Formula & Symmetry & measured & Method & Volume per atom [Å^3/atom] \\
\hline
BSe$_{2}$ (boron diselenide) & Pnma & - & r²SCAN & 27.6 \\
Na$_{2}$ZrCl$_{6}$ (sodium zirconium chloride) & R-3 & - & HSE06+D3 & 24.8 \\
magnesium metasilicate post-perovskite & - & MgSiO3 (Pbca): volume = 10.39 Å³/atom (diffraction) & r²SCAN & 8.1 \\
ordered Sn$_{0.125}$Ge$_{0.125}$Si$_{0.75}$ & Pm & - & LDA & 21.2 \\